DFT results

With DFT-PBEsol, we obtain for Mg4H5F3 (No. 44) a mean electronic relative permittivity of 2.943, a mean linear thermal expansion coefficient at 300 K of 8.216 10⁻⁶/K, a mean Grüneisen parameter at 300 K of 0.657, a heat capacity at constant pressure at 300 K of 179.4 J/(mol K), an entropy at 298.15 K of 166.4 J/(mol K) and a long-wavelength refractive index (mean over directions) of 1.716. With DFT-PBEsol, we obtain for Na2LiRh3O6 (No. 12) a mean electronic relative permittivity of 6.937, a mean linear thermal expansion coefficient at 300 K of 15.22 10⁻⁶/K, a mean Grüneisen parameter at 300 K of 1.793, a heat capacity at constant pressure at 300 K of 239.4 J/(mol K), an entropy at 298.15 K of 216.1 J/(mol K) and a long-wavelength refractive index (mean over directions) of 2.634. Calculations on rock-salt BaS (external pressure of 0.5 GPa) with DFT (LDA) yield a mean electronic relative permittivity of 5.184, a mean linear thermal expansion coefficient at 300 K of 10.98 10⁻⁶/K, a mean Grüneisen parameter at 300 K of 1.358, a heat capacity at constant pressure at 300 K of 48.52 J/(mol K), an entropy at 298.15 K of 76.62 J/(mol K) and a long-wavelength refractive index (mean over directions) of 2.277. Measurements on BaS (Fm-3m) at ambient pressure find a heat capacity of 49.4 J/(mol K) (298.15 K), a standard entropy of 78.2 J/(mol K) (298.15 K, evaluated compilation) and a refractive index of 2.15 (at 589 nm). Measurements on BaS (cubic, Fm-3m) at ambient pressure find a linear thermal expansion coefficient of 12 10⁻⁶/K (298 to 1273 K). Measurements on BaS (rock-salt, Fm-3m) at ambient pressure find an electronic permittivity of 4.64. Calculations on MgZn3Se4 (P-43m) with DFT-PBEsol yield a mean electronic relative permittivity of 6.669, a mean linear thermal expansion coefficient at 300 K of 6.351 10⁻⁶/K, a mean Grüneisen parameter at 300 K of 0.688, a heat capacity at constant pressure at 300 K of 188.48 J/(mol K), an entropy at 298.15 K of 284.96 J/(mol K) and a long-wavelength refractive index (mean over directions) of 2.583. With DFT-PBEsol, we obtain for ordered Ba0.5Sr1.5NBr (No. 6) a mean electronic relative permittivity of 5.294, a mean linear thermal expansion coefficient at 300 K of 16.55 10⁻⁶/K, a mean Grüneisen parameter at 300 K of 1.523, a heat capacity at constant pressure at 300 K of 96.36 J/(mol K), an entropy at 298.15 K of 150.36 J/(mol K) and a long-wavelength refractive index (mean over directions) of 2.301. Calculations on Cs3Br2Cl (P-3m1) with DFT-PBEsol yield a mean electronic relative permittivity of 3.109, a mean linear thermal expansion coefficient at 300 K of 51.26 10⁻⁶/K, a mean Grüneisen parameter at 300 K of 2.299, a heat capacity at constant pressure at 300 K of 164.04 J/(mol K), an entropy at 298.15 K of 332.46 J/(mol K) and a long-wavelength refractive index (mean over directions) of 1.763. Calculations on LiAg3Br4 (No. 221) with DFT-PBEsol yield a mean electronic relative permittivity of 5.766, a mean linear thermal expansion coefficient at 300 K of 31.31 10⁻⁶/K, a mean Grüneisen parameter at 300 K of 2.436, a heat capacity at constant pressure at 300 K of 209.36 J/(mol K), an entropy at 298.15 K of 394.16 J/(mol K) and a long-wavelength refractive index (mean over directions) of 2.401. With DFT-PBEsol, we obtain for CsRb2I3 (No. 164) a mean electronic relative permittivity of 3.409, a mean linear thermal expansion coefficient at 300 K of 54.20 10⁻⁶/K, a mean Grüneisen parameter at 300 K of 2.269, a heat capacity at constant pressure at 300 K of 165.24 J/(mol K), an entropy at 298.15 K of 360.06 J/(mol K) and a long-wavelength refractive index (mean over directions) of 1.847. Calculations on ordered Rb0.75K0.25I (No. 221) with DFT-PBEsol yield a mean electronic relative permittivity of 2.883, a mean linear thermal expansion coefficient at 300 K of 41.65 10⁻⁶/K, a mean Grüneisen parameter at 300 K of 1.626, a heat capacity at constant pressure at 300 K of 52.52 J/(mol K), an entropy at 298.15 K of 115.90 J/(mol K) and a long-wavelength refractive index (mean over directions) of 1.698. With DFT-PBEsol, we obtain for B6Sb5As (Cm) a mean electronic relative permittivity of 11.24, a mean linear thermal expansion coefficient at 300 K of 4.449 10⁻⁶/K, a mean Grüneisen parameter at 300 K of 0.829, a heat capacity at constant pressure at 300 K of 221.9 J/(mol K), an entropy at 298.15 K of 238.7 J/(mol K) and a long-wavelength refractive index (mean over directions) of 3.353. Calculations on ordered CaTe0.25S0.75 (No. 221) with DFT-PBEsol yield a mean electronic relative permittivity of 5.668, a mean linear thermal expansion coefficient at 300 K of 16.26 10⁻⁶/K, a mean Grüneisen parameter at 300 K of 1.664, a heat capacity at constant pressure at 300 K of 48.10 J/(mol K), an entropy at 298.15 K of 65.18 J/(mol K) and a long-wavelength refractive index (mean over directions) of 2.381. With DFT-PBEsol, we obtain for SnSi3C4 (P-43m) a mean electronic relative permittivity of 8.017, a mean linear thermal expansion coefficient at 300 K of 2.839 10⁻⁶/K, a mean Grüneisen parameter at 300 K of 0.774, a heat capacity at constant pressure at 300 K of 120.72 J/(mol K), an entropy at 298.15 K of 90.88 J/(mol K) and a long-wavelength refractive index (mean over directions) of 2.831. Calculations on ordered K1.75Na0.25S (No. 215) with DFT-PBEsol yield a mean electronic relative permittivity of 3.228, a mean linear thermal expansion coefficient at 300 K of 28.27 10⁻⁶/K, a mean Grüneisen parameter at 300 K of 1.410, a heat capacity at constant pressure at 300 K of 74.82 J/(mol K), an entropy at 298.15 K of 117.15 J/(mol K) and a long-wavelength refractive index (mean over directions) of 1.796. With DFT-PBEsol, we obtain for SrPbMo2O8 (I-4) a mean electronic relative permittivity of 4.589, a mean linear thermal expansion coefficient at 300 K of 13.91 10⁻⁶/K, a mean Grüneisen parameter at 300 K of 1.372, a heat capacity at constant pressure at 300 K of 237.2 J/(mol K), an entropy at 298.15 K of 295.4 J/(mol K) and a long-wavelength refractive index (mean over directions) of 2.142. Calculations on YLuP2O8 (No. 119) with DFT-PBEsol yield a mean electronic relative permittivity of 3.371, a mean linear thermal expansion coefficient at 300 K of 4.590 10⁻⁶/K, a thermal expansion coefficient across the c axis at 300 K of 4.249 10⁻⁶/K, a thermal expansion coefficient along the c axis at 300 K of 5.271 10⁻⁶/K, a mean Grüneisen parameter at 300 K of 0.853 and a heat capacity at constant pressure at 300 K of 201.6 J/(mol K). With DFT-PBEsol, we obtain for RbKTe (No. 216) a mean electronic relative permittivity of 3.531, a mean linear thermal expansion coefficient at 300 K of 28.18 10⁻⁶/K, a mean Grüneisen parameter at 300 K of 1.317, a heat capacity at constant pressure at 300 K of 76.41 J/(mol K), an entropy at 298.15 K of 156.45 J/(mol K) and a long-wavelength refractive index (mean over directions) of 1.879.